Simulation summary

Al2CTe in #115 by GGA-PBEsol -> volume per atom 18.6 Å³ per atom
BaCuMg4 in #51 by r²SCAN -> hyperbolic window width 0.00 eV, avg. Im ε_inter for λ from 800 to 2500 nm 38
Ti6Pt5Ga in C2/m by r²SCAN -> C46 29.4 GPa
Y2PdSn3 in Cm by r²SCAN -> Sn 5p electron count per atom (filled states) 2.8, normalized first moment of the occupied Sn 5p projected density of states about EF -2.91 eV
α-Bi2O5Se, holes by HSE06 + SOC -> Seebeck coefficient (1e+18 cm⁻³ doping, 300 K) 611 μV K⁻¹, Seebeck coefficient (1e+19 cm⁻³ doping, 300 K) 413 μV K⁻¹, Seebeck coefficient (1e+20 cm⁻³ doping, 300 K) 217 μV K⁻¹, Seebeck coefficient (1e+21 cm⁻³ doping, 300 K) 47 μV K⁻¹
Ru2VZn in #123 by PET-OMAD-S (machine-learned potential) -> bulk modulus K 228 GPa
Hf2Pd4Sb4Ti in #121 by r²SCAN -> splitting of the top two valence bands 0.35 eV
Mg2MnPd6 in #136 by Meep, on r²SCAN -> extinction ratio of the wire-grid polariser at a wavelength of 365 nm 23.3 dB, transmittance of the wire-grid polariser at a wavelength of 365 nm 66 %
Mo2Zn in #164 by LDA -> DOS near EF (about ±0.2 eV) 0.399 states/eV per atom, Fermi-surface average of vF 5.692 10⁵ m/s
BaC2CaO6 in #150, Ca-on-Ba antisite defect, optimal growth conditions for forming the defect by r²SCAN with HSE06 band edges (remark: further charges may be stable) -> charge-state +1 formation energy (EF at the VB maximum) -0.78 eV, charge-state 0 formation energy (EF at the VB maximum) 0.33 eV
Cm4TiO4Se4 in #12 by r²SCAN -> energy above the ground-state hull 0.0 meV/atom, atomisation energy per atom 5.96 eV atom⁻¹, mass per unit volume 8.87 g/cm³, M_tot 0.00 μB per formula unit, formation enthalpy with spin-orbit coupling -2.769 eV atom⁻¹
NaCl-type NTh by r²SCAN+rVV10 -> volume per atom 17.1 Å³ per atom; vs measured: volume = 17.01 Å³/atom (diffraction)
α-Ge2Mo by r²SCAN -> R at λ = 450 nm 50 %, R at λ = 550 nm 49 %, R at λ = 633 nm 46 %, R at λ = 650 nm 46 %
AuBaLaSe2Te in #63, H interstitial by HSE06 -> trap level Et − Ev (+/−) 1.00 eV, trap depth Ec − Et (+/−) 0.76 eV
AuCu3Sr2 in #69 by r²SCAN -> real part ε1 of the complex permittivity for 633 nm light -5.0, imaginary relative permittivity (2nk) at 633 nm 11
MoCo3Si5 in I-4m2, neutral Mo-on-Si antisite (site 3 of 3), 36-atom cell by LDA -> DOS near EF (about ±0.4 eV) 0.318 states/eV per atom